Calculated properties

Within r2SCAN+U, tetragonal CrK<sub>2</sub>CsO<sub>4</sub> [I-42m, #121] is found to have a V<sub>zz</sub>(O) of 3.92 ×10²¹ V/m², a η<sub>Q</sub>(O) of 0.78, a modulus of the oxygen nuclear quadrupole coupling e²Qq/h of 2.42 MHz and a highest ν<sub>NQR</sub>(O) of 0.665 MHz.

orthorhombic ZrSc<sub>2</sub>P [Cmcm, #63] was studied in r2SCAN, where its V<sub>zz</sub>(Sc) equals 0.56 ×10²¹ V/m², its η<sub>Q</sub>(Sc) equals 0.96, its modulus of the scandium nuclear quadrupole coupling e²Qq/h equals 2.97 MHz, its highest ν<sub>NQR</sub>(Sc) equals 0.574 MHz, its V<sub>zz</sub>(Zr) equals -7.90 ×10²¹ V/m² and its η<sub>Q</sub>(Zr) equals 0.38.

Within r2SCAN, monoclinic PuAg<sub>2</sub>LiO<sub>4</sub> [P2/m, #10] is found to have a V/N of 14 Å³/atom.

The O self-interstitial in orthorhombic SrBa<sub>2</sub>O<sub>3</sub> [Immm, #71] was studied in r2SCAN with HSE06 band edges (remark: further charges may be stable), where its (−2/0) transition level above the valence band equals 2.35 eV and its (−2/0) transition level below the conduction band equals 1.19 eV.

Within r2SCAN+rVV10, C₁₂H₁₈AgN₅O₃S [Pmn2₁, no. 31] is found to have an effective mass of electrons of 5.50 m₀.

monoclinic Sc<sub>6</sub>Te<sub>2</sub>S [C2/m, #12] was studied in r2SCAN, where its ħω_ph at 50% of cumulative ρ(77 K) equals 14 meV.

cubic PtFe<sub>4</sub>Ta [F-43m, #216] was studied in r2SCAN, where its relative change in magnetic moment per unit volumetric strain, (dM/M)/(dV/V) equals 0.83 and its inverse volume compressibility equals 213 GPa.

Within PBEsol, BaSrCu2Ge4 [Amm2] (1 + 1 superlattice) is found to have a V/N of 21 Å³/atom.

Within r2SCAN, cubic RhCeTe [F-43m, #216] is found to have a ΔE<sub>hull</sub> of 49 meV/atom, a cohesive energy of 5.12 eV per atom, a calculated density of 8.30 g cm⁻³ and a formation energy per atom including spin-orbit coupling of -1.215 eV per atom.

HgVCl2 [P-3m1] was studied in HSE06, where its calculated minimum direct band gap equals 2.41 eV and its calculated SOC-corrected band gap equals 1.91 eV.

Within r2SCAN+rVV10, monoclinic ZnMgTe<sub>2</sub> [Cm, #8] is found to have a specific heat c<sub>v</sub> at 298 K of 0.275 J g⁻¹ K⁻¹.

Within r2SCAN, Ti3AlC2 [P63/mmc] is found to have a reflectance at 450 nm of 49 %, a reflectance at 550 nm of 45 %, a reflectance at 633 nm of 47 % and a reflectance at 650 nm of 47 %.

Within r2SCAN, the (001) surface plane of double perovskite YbSr<sub>2</sub>SbO<sub>6</sub> (terminated by O over 2 Sr and, on the other side, terminated by 2 O over YbSb) is found to have an average surface formation energy of 1.25 J/m2, an energy of the lowest unoccupied surface state below the CBM of 0.37 eV and an azimuthally averaged mean surface stress (tensile > 0) of 1.2 N/m.

Within r2SCAN+rVV10, Ba<sub>2</sub>PdF<sub>6</sub>(100) (Cmce) with a LuNiSb(100) (F-43m) overlayer is found to have a W<sub>sep</sub> of 1.70 J/m2, a minimum distance across the interface d<sub>min</sub> of 2.10 Å and a dipole-induced potential shift at the interface of -0.98 eV.

tetragonal BiOBr [P4/nmm] was studied in rev-vdW-DF2, where its enthalpy of formation equals -1.2 eV per atom. As measured, it has a formation enthalpy of -297 kJ/mol.

Within HSE06, triclinic Ag<sub>32</sub>Cu<sub>15</sub>Ge<sub>2</sub>O<sub>64</sub>P<sub>15</sub> [P1, #1] is found to have a calculated SOC-corrected band gap of 0.88 eV.

Within r2SCAN with HSE06's shift, amorphous hafnium aluminum silicon oxynitride (Hf<sub>0.7</sub>Al<sub>0.25</sub>Si<sub>0.05</sub>O<sub>0.75</sub>N<sub>0.75</sub>) (remark: a learned potential made the glass) is found to have a calculated Tauc-plot optical bandgap of 3.54 eV and an index of refraction (n) for 633 nm light of 2.313.

monoclinic La<sub>4</sub>CS<sub>3</sub> [P2/c, #13] was studied in r2SCAN, where its elastic stiffness constant C<sub>46</sub> equals 20.0 GPa.

monoclinic V<sub>2</sub>TaN [C2/m, #12] was studied in MACE-MPA-0 (machine-learned potential), where its enthalpy of formation equals -0.7 eV per atom.

C5FeTe5 [C2/c] was studied in LDA, where its effective mass of electrons equals 2.69 m₀.

AgGaTe2 [I-42d] was studied in r2SCAN, of the electrons alone, at long wavelengths, where its double refraction equals 0.034 and its refractive index n equals 3.160. In experiments on it, the size of the birefringence is 0.017 (at 15000 nm) and the refractive index is 3 (infrared refractive index).

Ge2S2SeTe [Pm] was studied in r2SCAN+D3(BJ), where its V/N equals 23 Å³/atom.

BaCu2O2 [I41/amd] (at 9 GPa) was studied in WC, where its calculated E<sub>g</sub> equals 1.5 eV.

orthorhombic Sr<sub>5</sub>B<sub>3</sub>O<sub>9</sub>Br [C222<sub>1</sub>, #20] was studied in r2SCAN shifted to the HSE06 gap, where its refractive index extrapolated to infinite wavelength equals 1.71, its high-frequency relative permittivity equals 2.94, its optical constant n at 589 nm equals 1.73, its birefringence in the long-wavelength limit equals 0.011, its birefringence at 589 nm equals 0.011 and its Abbe's number equals 57.

Within r2SCAN, cubic barium aluminum tantalate (Ba<sub>2</sub>AlTaO<sub>6</sub>) [Fm-3m, #225] (at 300 kelvin) is found to have a lattice thermal conductivity of 8.6 W/mK, a κ<sub>L</sub> (isotopically pure) of 8.6 W/mK, a phonon thermal conductivity for a grain size of 100 nm of 5.4 W/mK, a lattice thermal diffusivity α<sub>L</sub> of 3.3 mm²/s, a ρc_v of 2.59 MJ/(m³ K) and a C<sub>v</sub>-weighted anharmonic phonon linewidth as % of frequency of 1.8.

lead selenide (100) (Fm-3m) with a lanthanum monosulfide (100) (Fm-3m) overlayer was studied in r2SCAN+rVV10, where its minimum distance across the interface d<sub>min</sub> equals 3.06 Å.

YCu4Ge2 [P42/mnm] was studied in r2SCAN, where its interband contribution to ε<sub>2</sub> at 0.5 eV equals 65, its interband contribution to ε<sub>2</sub> at 0.75 eV equals 50, its interband contribution to ε<sub>2</sub> at 1 eV equals 35, its interband contribution to ε<sub>2</sub> at 1.25 eV equals 30, its interband contribution to ε<sub>2</sub> at 1.5 eV equals 23 and its interband contribution to ε<sub>2</sub> at 2 eV equals 16.

Within r2SCAN, orthorhombic Mo<sub>5</sub>Hf [Cmmm, #65] is found to have a partial DOS of Hf 5d states at E<sub>F</sub> per eV and Hf atom of 0.35 and a partial DOS of Mo 4d states at E<sub>F</sub> per eV and Mo atom of 0.48.

amorphous Si<sub>0.5</sub>Ba<sub>0.33</sub>Ti<sub>0.17</sub>O<sub>x</sub> was studied in r2SCAN+rVV10 (remark: a learned potential made the glass), where its mean Born charge of Ba equals 2.70 e, its mean Born charge of O equals -1.90 e, its mean Born charge of Si equals 3.24 e and its mean Born charge of Ti equals 3.93 e.

tungsten disilicide (001) (I4/mmm) on top of platinum diphosphide (110) (Pa-3) was studied in r2SCAN+rVV10 with HSE06 band edges (remark: this method failed a lab check: a barrier's change between two metals on one substrate), where its barrier height Φ<sub>Bn</sub> equals 1.00 eV and its barrier height Φ<sub>Bp</sub> equals 0.76 eV.

Within r2SCAN+U+rVV10 shifted to the HSE06 gap, rhombohedral Mn<sub>3</sub>K<sub>2</sub>Cl<sub>8</sub> [R-3m, #166] is found to have a threshold energy for direct absorption of 1 per micrometer of 6.10 eV, a calculated offset of the absorption onset above the band gap of 1.20 eV, a threshold energy for direct absorption of 10 per micrometer of 6.67 eV, a direct absorption coefficient at 589 nm of 0.00 per μm and a maximum theoretical PV efficiency for a 0.5-micrometer-thick absorber (direct absorption only) of 0.0 %.

monoclinic Sc<sub>5</sub>O<sub>2</sub> [C2/m, #12] was studied in PBEsol, where its calculated density equals 3.70 g cm⁻³, its E<sub>hull</sub> (compound itself excluded from the hull) equals 42 meV/atom and its Fermi-level density of states equals 0.69 per eV per atom.